Simulation summary

- ZnIrY₂ (P2₁/m): DFT-r2SCAN C44 26.9 GPa, C55 21.9 GPa, C66 33.3 GPa, C15 6.0 GPa, C25 0.6 GPa, C35 4.3 GPa
- RuNb₄Ta₃ (P4/mmm): DFT-r2SCAN unscreened free-electron (Drude) plasma energy 6.44 eV, lowest principal unscreened plasma frequency 4.44 eV, lowest plasmon frequency 21.67 eV, quasi-static Q_LSPR (−ε_1/ε_2) at 633 nm 0.38, solar absorptance of an opaque sample 33 %, visible transmittance T_vis at a film thickness of 10 nm 21 %
- Ta3Fe2Ru (P4/mmm): DFT-r2SCAN product of resistivity and electron mean free path along the least favourable axis 25.2 ×10⁻¹⁶ Ω m², spin polarization of the current 32 %
- Mg3Sb2 (C2/m): r²SCAN+rVV10 shear modulus 16.8 GPa, tensile modulus 44.5 GPa, Poisson ratio (ν) 0.32, ρ_calc 3.90 g cm⁻³, K 40.8 GPa, elastic anisotropy index Aᵁ 2.9 [expt.: Mg3Sb2 (P-3m1): shear modulus = 15.7 GPa (resonant ultrasound spectroscopy), Young's modulus = 41 GPa (approximate value), density = 3.99 g/cm³; Mg3Sb2 (trigonal CaAl2Si2-type, P-3m1): bulk modulus = 38 GPa (300 K, equation of state fit to powder XRD)]
- Zn₃Ti₂Hf (P4/mmm): DFT-PBEsol formation energy -0.2 eV atom⁻¹
- AlMg₂Sr₂LiN₄ (P2₁/m): DFT-HSE06 calculated direct gap E_g^dir 3.32 eV
- SrY2Ag2Al7 (R-3m): DFT-r2SCAN C11 158 GPa, C12 37.8 GPa, C13 46.2 GPa, C33 161 GPa, C44 57.2 GPa, C14 -3.0 GPa
- AgCsCl₃ (I4/mmm): r²SCAN+SOC (remark: The undoped crystal's own electrons and holes change the coefficient by 10 μV/K or more up to 10²¹ per cm³ at 300 K, up to 10²¹ at 600 K and up to 10²¹ at 900 K, and the second set's often at heavier doping and lower temperature too. Those values, of which some even have their sign reversed, hang on the overlap, and on giving electrons and holes the same relaxation time. r2SCAN can close a real gap. HSE06 gives these bands no gap) intrinsic σ/τ at room temperature 96 ×10¹⁸ per Ω m s, intrinsic σ/τ at 600 K 96 ×10¹⁸ per Ω m s, intrinsic σ/τ at 900 K 97 ×10¹⁸ per Ω m s
- hexagonal La2O3 (P-3m1): PBE0 volume 16 Å3/atom [expt.: La2O3 (Ia-3): volume = 18.62 Å³/atom (diffraction)]
- Al₂₂Mg₇O₄₀ (Cm), neutral Al vacancy, lattice site 2a (0.14 0 0.39), μ_Al at the Al-rich limit: DFT-r2SCAN E_f 10.3 eV
- SrPd2SbAs (I4/mmm): DFT-HSE06 calculated E_g (with SOC) 0.00 eV
- SnGe₃Si₆ (R3m): GFN1-xTB (tight binding) volume 24 Å3/atom